r2SCAN+rVV10 run on BeAlReO6 (space group P-421m) finished: formation energy = -2.37 eV per atom
DFT-r2SCAN run on HgAuCs (space group P2_13) finished: density = 7.85 g/cm³, cohesive energy = 1.82 eV/atom, states at Fermi level = 0.452 per eV per atom
DFT-HSE06 run on NaHS (space group P213) finished: calculated least direct gap = 4.54 eV
r2SCAN+rVV10 run on cupric sulfide (space group P4/nmm) finished: density = 4.67 g/cm³, cohesive energy = 3.72 eV/atom, states at Fermi level = 0.906 per eV per atom [observed: CuS (P63/mmc): density = 4.64 g/cm³ (298 K), cohesive energy = 670.2 kJ/mol (298 K)]
DFT-HSE06 run on PbHfO3 (space group Ima2) finished: calculated least direct gap = 3.90 eV [observed: PbHfO3 (perovskite, Pbam): band gap = 3.4 eV (optical measurement)]
DFT-r2SCAN run on MoTl4O5 (space group R3c) finished: density = 6.25 g/cm³, cohesive energy = 4.12 eV/atom
DFT-PBEsol run on K (space group Im-3m), +1% uniaxial strain along [110] finished: calculated band gap = 0.00 eV [observed: unstrained K (bcc, Im-3m): band gap = 0 eV (a metal, no gap)]
DFT-HSE06 run on ZrBa3O5 (space group Cm) finished: calculated band gap = 4.47 eV
PBE+D3 run on KO3Br (space group R3m) finished: formation energy = -0.69 eV per atom [observed: formation enthalpy = -360.2 kJ/mol, or -0.7466 eV/atom (298 K)]
r2SCAN+U run on CrTl3O4 (space group Fmm2) finished: formation energy = -1.26 eV per atom
r2SCAN+U run on Fe3Al3Cr2O12 (space group R-3) finished: largest atomic moment = 3.93 μB, magnetisation = 0.56 T, lead of parallel spins over the best other order = -85 meV per magnetic atom
DFT-HSE06 run on CaMg9O10 (space group Pmmm) finished: calculated band gap = 6.14 eV
DFT-HSE06 run on Mn2OI2 (space group I4/mmm) finished: calculated band gap = 2.97 eV
r2SCAN+rVV10 run on palladium(II) disulfate (space group P2_1) finished: net magnetic moment = 0.00 μB per atom
DFT-PBEsol run on GaAl3N4 (space group I-42m), -1.5% biaxial strain in the (100) plane finished: Poisson's ratio (Hill average) = 0.267, longitudinal speed of sound in a polycrystal = 9.441 km/s, transverse speed of sound in a polycrystal = 5.320 km/s, elastic Debye temperature = 803.6 K
r2SCAN+D3(BJ) run on GaInSSe (space group R3m), free-standing 2D crystal, 3-layer slab finished: cleavage energy = 0.19 J/m²
DFT-HSE06 run on silver difluoride (space group I4/mcm) finished: calculated band gap = 1.95 eV [observed: AgF2 (alpha-AgF2, Pbca): band gap = 2.2 eV (ceramic, spectroscopic ellipsometry)]
CCSD(T) embedded in MP2 run on AsH3 on a Ge–Ge dimer of Si(100) at −2% strain finished: binding energy of the intact molecule = 0.643 eV, barrier to moving the hydrogen = 0.578 eV, binding energy of the split molecule = 2.35 eV, energy released on splitting = 1.70 eV
DFT-r2SCAN run on Re2WTi (space group Fm-3m) finished: resistivity at 300 K = 10.3 μΩ cm
DFT-PBEsol run on WTaN2 (space group P3m1) finished: density of states within about 0.2 eV of the Fermi level = 0.756 states/eV per atom, mean Fermi velocity = 2.775 10⁵ m/s, Drude plasma energy (mean over directions) = 4.153 eV, Drude plasma energy (in the basal plane) = 4.392 eV, Drude plasma energy (along c) = 3.627 eV, resistivity times mean free path, ρλ (mean over directions) = 9.422 10⁻¹⁶ Ω m²
GW (G0W0 from PBE) run on half-Heusler titanium cobalt antimonide, at 2 GPa finished: calculated smallest direct gap = 1.923 eV
DFT-r2SCAN run on Sc3N2S (space group P-3m1) finished: volume = 13.3 Å³ per atom
HSE06+D3(BJ) run on chalcopyrite zinc tin diarsenide (space group I-42d) finished: calculated smallest direct gap = 0.730 eV [observed: band gap = 0.75 eV]
DFT-r2SCAN run on In3La (space group Pm-3m) finished: density = 7.41 g/cm³, cohesive energy = 3.37 eV/atom, states at Fermi level = 0.58 per eV per atom
DFT-PBE run on ordered Cd0.5Zn0.5Te (space group R3m) finished: mean electron effective mass = 0.06 electron masses
DFT-PBEsol run on CoCuAl3 (space group P3m1), (11-20) surface, 8.1 Å film finished: density of states within about 0.2 eV of the Fermi level = 0.483 states/eV per atom
DFT-PBE run on lithium metaaluminate (001) (space group P4_12_12), t_film = 9.4 Å (remark: doubtful: it includes the strain energy of another functional's geometry) finished: surface energy = 1.61 J/m²
r2SCAN+rVV10 with independent particles and HSE06's gap, at long wavelengths run on InCaBrCl2 (space group Cmcm) finished: long-wave birefringence by independent particles = 0.057, long-wave refractive index by independent particles = 1.98
Vashishta (force field) run on wurtzite carborundum, at 3 GPa finished: volume = 10.0 Å³ per atom [observed: SiC (P63mc) at ambient pressure: volume = 10.34 Å³/atom (diffraction)]
DFT-PBE run on half-Heusler zirconium nickel stannide (space group F-43m) finished: lowest optical phonon at the zone centre (negative if imaginary) = 191.7 cm⁻¹
r2SCAN, from the optical spectrum run on Pd5Ca (space group P6/mmm) finished: plasma energy of the free electrons = 4.97 eV
DFT-r2SCAN run on ZrSr2F8 (space group I-42m) finished: formation energy = -4.13 eV per atom